Simulation summary

Compound	Space group	Case	Method	Remark	Result	experiment
SnNb3S6	P6322	-	r2SCAN	-	mean Bader basin volume (Sn) 24.1 Å³; mean Bader basin volume (Nb) 13.1 Å³; mean Bader basin volume (S) 24.6 Å³	-
Sr2ZnAsP	Cmc21	-	r2SCAN and r2SCAN+rVV10	-	largest Pockels coefficient 0.84 pm/V; largest n3r 21.3 pm/V; largest n3r over the permittivity along the field 1.26 pm/V	-
TmAl	Pbcm	-	r2SCAN	-	mean Bader charge (Tm) 1.21 e; mean Bader charge (Al) -1.21 e	-
YNiC2	Amm2	-	r2SCAN	-	volume 12.1 Å³ per atom	-
SiOF2	P21	-	r2SCAN+rVV10 shifted to the HSE06 gap	-	onset of direct absorption at 1 per μm 9.70 eV; theoretical onset above band gap 0.84 eV; onset of direct absorption at 10 per μm 10.49 eV; direct absorption at 589 nm 0.00 per μm; efficiency of an ideal solar cell 0.5 μm thick by direct absorption 0.0 %	-
Sr2YAlTe5	Cmc21	Al on Y's site	r2SCAN+rVV10 with HSE06 band edges	-	transition level above valence band (+1/0) 0.01 eV; transition level below conduction band (+1/0) 1.75 eV; transition level above valence band (0/-1) 1.58 eV; transition level below conduction band (0/-1) 0.18 eV	-
Cd3O2S	Cc	p-type transport	r2SCAN with spin–orbit coupling	The undoped crystal's own electrons and holes change the coefficient by 10 μV/K or more up to 10¹⁹ per cm³ at 600 K and up to 10²⁰ at 900 K, and the second set's often at heavier doping and lower temperature too. Those values, of which some even have their sign reversed, hang on the gap, and on giving electrons and holes the same relaxation time. r2SCAN usually makes a gap too narrow. HSE06 gives these bands a gap of 1.14 eV	highest power factor over relaxation time (300 K) 12 ×10¹⁰ W/(m K² s); highest power factor over relaxation time (600 K) 32 ×10¹⁰ W/(m K² s); highest power factor over relaxation time (900 K) 44 ×10¹⁰ W/(m K² s)	-
Cd4Hf3SnO12	P-1	-	PBEsol	-	onset of strong absorption (10 per μm) 3.638 eV; reflectance at 589 nm 16.87 %; refractive index at 589 nm 2.394; extinction coefficient at 589 nm 0.002; refractive index at 193 nm 2.364; extinction coefficient at 193 nm 1.423	-
ZnAl2O4(100)/ZnCr2O4(100)	-	-	r2SCAN+rVV10	-	work of separation 6.19 J/m²; shortest distance across 1.89 Å; interface dipole 0.806 eV	-
MgFeO3	Pnma	-	r2SCAN+U	-	magnetisation 0.98 T; spin polarisation at Fermi level 100 %	-
PdPt14Ge	Cmmm	-	r2SCAN	-	electrons per atom (filled shells, Ge 4p) 2.6; band centre from the Fermi level (filled shells, Ge 4p) -4.94 eV	-
ScAgIn	P-62m	-	r2SCAN	-	bulk modulus 86 GPa	-
Mg2AgInSe4	I-42m	-0.75% biaxial strain in the (100) plane	HSE06	-	volume 27.2 Å³ per atom	-
RbPb2Br5	I4/mcm	on the r2SCAN+rVV10 structure	TASK	-	theoretical band gap 4.20 eV	optical gap = 3.36 eV (tetragonal (NH4)Pb2Br5 type, powder, 300 K, diffuse reflectance UV-Vis)
Pd6ZnAl5	Immm	-	r2SCAN	-	theoretical band gap 0.00 eV	-
ScRhAu2	I-4m2	-	r2SCAN	-	theoretical band gap 0.00 eV	-